First-principles data

Q: What does rSCAN give for B2 SrO (at 15 GPa)?
A: The mean electron mass is 0.47 electron masses.
In experiments on SrO (Fm-3m) at ambient pressure, the electron mass is 0.77 m_e (polaron, Hall mobility).

Task: estimate the r2SCAN result for Mg2Zn2In (space group Cmmm).
Answer: absorption of a small sphere in water (400 to 700 nm) 7.2 μm²/μm³ and absorption of a small sphere in water (700 to 1350 nm) 2.1 μm²/μm³

Q: What does DD-RSH-CAM give for ZnInAlS$_{4}$ (space group I$\bar{4}$, No. 82) (+3% biaxial strain in the (100) plane, other dimensions held)?
A: The calculated smallest direct gap is 3.734 eV.

Q: What does r2SCAN+rVV10 and r2SCAN give for InSe$_{3}$ (space group P1, No. 1)?
A: The electron Frohlich coupling is 1.28, the electron polaron binding is 19 meV, the electron polaron mass is 0.75 m_e, the hole Frohlich coupling is 1.80, the hole polaron binding is 28 meV and the hole polaron mass is 2.1 m_e.

Q: What does r2SCAN+D3(BJ) give for C$_{7}$H$_{7}$NO$_{3}$S (space group P$\bar{1}$, No. 2)?
A: The energy of formation is -0.18 eV per atom.

Q: What does PBEsol give for AgIn$_{2}$Sb (space group Cm, No. 8)?
A: The density of states within about 0.2 eV of the Fermi level is 0.440 states/eV per atom, the Drude plasma energy (mean over directions) is 7.750 eV and the resistivity times mean free path, ρλ (mean over directions) is 9.784 10⁻¹⁶ Ω m².

Task: estimate the PBEsol result for Mn$_{2}$IrB$_{2}$ (space group Cmmm, No. 65).
Answer: longitudinal speed of sound in a polycrystal 6.533 km/s, transverse speed of sound in a polycrystal 3.720 km/s and elastic Debye temperature 584.4 K

Q: What does r2SCAN+rVV10 give for CsPbSb (space group R$\bar{3}$m, No. 166)?
A: The energy of formation is -0.43 eV per atom.

Q: What does r2SCAN with spin–orbit coupling give for Sr4P2Se (space group Fd-3m)?
A: The r2SCAN gap with the coupling is 1.47 eV.

Task: estimate the rev-vdW-DF2 result for WSe$_{2}$ (space group P$\bar{6}$m2, No. 187) (remark: doubtful).
Answer: hole mass (harmonic mean over directions) 1.174 m_e
Measurements on WSe2 (monolayer, P63/mmc) find a hole mass of 0.45 m_e (monolayer, temperature dependence of Shubnikov-de Haas oscillation amplitude).

Task: estimate the r2SCAN result for Ta$_{6}$Rh$_{5}$Ir (space group Immm, No. 71).
Answer: wavelength (dip in reflectance) 720 nm and reflectance (dip in reflectance) 47 %

Q: What does PBEsol give for Pb3CdSTe3 (space group R3m)?
A: The calculated band gap is 0.42 eV.